When trigonal Be2BC in P-3m1 is calculated with DFT-r2SCAN, the density is 2.59 g/cm³, the cohesive energy is 5.30 eV/atom and the states at Fermi level is 0.01 per eV per atom.
When BaIr2P2 in I4/mmm (compare: structure) is calculated with PBEsol against the same structure, the energy in PBEsol above the lower structure in its try's report is 22 meV per atom.
We ran DFT-PBEsol on tetragonal PbTiO3 in P4mm (+2.25% biaxial strain in the (001) plane, other dimensions held) and found that its energy relative to the unstrained cell is 12.62 meV/atom and its mean in-plane stress, positive in tension is 6.966 GPa.
When tetragonal ZrSnTe in P4/nmm is calculated with r2SCAN, for the best-conducting or the mean polarisation, the energy of the lowest plasmon for the best-conducting or the mean polarisation is 17.27 eV.
We ran DFT-r2SCAN on monoclinic La2Ti2O7 and found that its formation energy is -3.64 eV per atom.
When tetragonal CoCuGe in P4/nmm is calculated with DFT-r2SCAN, the volume is 12.8 Å³ per atom.
We ran DFT-r2SCAN on tetragonal TiMnAl2 in P4/mmm and found that its density is 4.36 g/cm³, its energy above competing phases is 18 meV/atom, its cohesive energy is 4.15 eV/atom and its states at Fermi level is 0.66 per eV per atom.
We ran DFT-r2SCAN on tetragonal HfTa2C3 in I4/mmm and found that its density of states within about 0.2 eV of the Fermi level is 0.270 states/eV per atom.
We ran DFT-PBEsol on wurtzite ZnTe (remark: without LO-TO splitting) and found that its highest zone-center phonon is 184 cm⁻¹. Measurements on ZnTe (zinc blende, F-43m) find a highest zone-centre phonon of 177 cm⁻¹ (single crystal, 300 K, off-resonance Raman).
We ran DFT-PBE on cubic W3Cr in Pm-3n and found that its volume is 15.2 Å³ per atom.
When griceite (LiF) is calculated with PBE0@PBE, the calculated smallest direct gap is 12.29 eV. When LiF (Fm-3m) is measured, the band gap is 13.6 eV (direct, at zone centre).
We ran DFT-r2SCAN on rhombohedral SrNpS2 in R-3m and found that its density is 6.48 g/cm³, its energy above competing phases is 93 meV/atom, its cohesive energy is 5.19 eV/atom and its states at Fermi level is 0.46 per eV per atom.
We ran AM05 on neutral interstitial Ge in monoclinic Ge2BiSb3Te8 in Pm (28-atom cell, from the pure elements) (remark: doubtful: it includes the strain energy of another functional's geometry) and found that its formation energy is 1.32 eV.
We ran the filling of voids (a learned potential's choice of filling) on GeVO4 in I41md (element: Li) and found that its Li atoms taken up per formula unit is 1.
When monoclinic BaCaCl8 in C2/m is calculated with the Bethe-Salpeter equation (on r2SCAN's bands), the binding energy of the lowest singlet exciton by the Bethe-Salpeter equation is 2.774 eV, the height of the first bright exciton above the lowest singlet is 1919 meV, the total oscillator strength of the first bright exciton is 0.70 per nm³, the best-polarised oscillator strength of the first bright exciton is 2.1 per nm³ and the height of the lowest singlet exciton above the lowest triplet is 859.2 meV.
We ran r2SCAN+rVV10 on the (110) surface of Cd2Nb2O7 in Fd-3m and found that its surface semilocal ionisation energy is 7.68 eV and its surface semilocal electron affinity is 5.14 eV.
When ThTeO5 in C2/c is calculated with DFT-r2SCAN, the volume is 14.8 Å³ per atom.
When SnSe grown at 300 °C (anion share 1) with Ag at a doping level of 10^17 cm⁻³ is calculated with VASP (PBEsol) (remark: an upper limit), the log10 of the compensating charge per cm³ is 12.
When delafossite CuGaO2 in R-3m (+1% biaxial strain in the (0001) plane) is calculated with DFT (LDA), the calculated band gap is 1.13 eV. In experiments on unstrained CuGaO2 (R-3m), the band gap is 2.55 eV (powder, optical absorption).
We ran DFT-PBE on MnRh2Be in P4/mmm and found that its calculated band gap is 0.00 eV.
When tetragonal LiSr4CuO4(CO3)2 in I-42m is calculated with DFT-r2SCAN, the volume is 12.4 Å³ per atom.
When rhombohedral Mn3(PO4)2 in R-3m is calculated with r2SCAN+U, the volume is 10.8 Å³ per atom. Measurements on Mn3(PO4)2 (P21/c) find a volume of 12.00 Å³/atom (diffraction).
When monoclinic Ba(SCN)2 in C2/c is calculated with DFT-r2SCAN, the calculated band gap is 3.79 eV.
When a 2D sheet of Hf6S10TeSe (+1% biaxial strain in its plane) is calculated with PW91, the calculated smallest direct gap is 0.914 eV.